DFT results

- Ba<sub>4</sub>Zn (No. 87): HSE atomic volume 52.5 A^3/atom
- Ga<sub>2</sub>Al<sub>3</sub>Sb<sub>5</sub> (No. 119): r²SCAN atomic volume 29.2 A^3/atom
- NbVB<sub>2</sub> (No. 38): r²SCAN atomic volume 10.3 A^3/atom
- Si<sub>2</sub>Ge<sub>3</sub> (No. 160), under 3 GPa pressure: Tersoff (force field) atomic volume 20.8 A^3/atom
- CoPdNi<sub>2</sub>In (No. 156): mBEEF atomic volume 14.5 A^3/atom
- ScTiCo<sub>2</sub> (No. 225): r²SCAN atomic volume 14.3 A^3/atom
- BaSiCl<sub>6</sub> (No. 225): HSE atomic volume 36.3 A^3/atom
- rubidium cerium uranium selenide Rb3Ce2USe6 (No. 12): r2SCAN+rVV10 atomic volume 32.7 A^3/atom
- Ru<sub>4</sub>NiCu<sub>3</sub>Al<sub>8</sub> (No. 38), +1% (010) biaxial strain: GGA-PBEsol atomic volume 13.1 A^3/atom
- SmRh3 (P63/mmc): r²SCAN atomic volume 17.4 A^3/atom
- Sc<sub>4</sub>GaSnN<sub>2</sub> (No. 187): r²SCAN atomic volume 16.3 A^3/atom
- FeCo<sub>10</sub>Ni (No. 25): PET-OMat-S (machine-learned potential) atomic volume 10.8 A^3/atom
- silver iridium chloride AgIrCl6 (No. 5): r2SCAN+rVV10 atomic volume 23.6 A^3/atom
- Sr<sub>2</sub>Ni<sub>2</sub>Si (No. 166): r2SCAN+rVV10 atomic volume 25.1 A^3/atom
- In8AlGaP6Sb4 (C2): PET-OMAD-S+D3(BJ) (machine-learned potential) atomic volume 26.8 A^3/atom
- Zr<sub>3</sub>Cu<sub>2</sub>Zn (No. 65): r²SCAN atomic volume 17.7 A^3/atom
- BaIn(BF4)F2 (P1): r2SCAN+rVV10 atomic volume 15.4 A^3/atom
- OsRhPtNi (Pmmm), +1.2% biaxial strain in the (010) plane: MACE-MPA-0 (machine-learned potential) atomic volume 14.0 A^3/atom
- C<sub>13</sub>H<sub>10</sub>FNO<sub>4</sub>S (No. 7): r2SCAN+rVV10 atomic volume 9.8 A^3/atom
- Ag<sub>2</sub>AlBO<sub>4</sub> (No. 2): r²SCAN atomic volume 11.5 A^3/atom
- ZnS (No. 186): r²SCAN atomic volume 19.6 A^3/atom [observed: ZnS (10-layer polytype, P63mc): volume = 19.76 Å³/atom (diffraction)]
- Rb<sub>2</sub>VCl<sub>3</sub>F (No. 71): r2SCAN+U+rVV10 atomic volume 24.7 A^3/atom
- Zn<sub>5</sub>Ir<sub>6</sub>Al (No. 71), +2% [100] uniaxial strain: r2SCAN+D3(BJ)-ATM atomic volume 13.5 A^3/atom
- ZnAlON (Pmc21): r2SCAN+rVV10 atomic volume 11.0 A^3/atom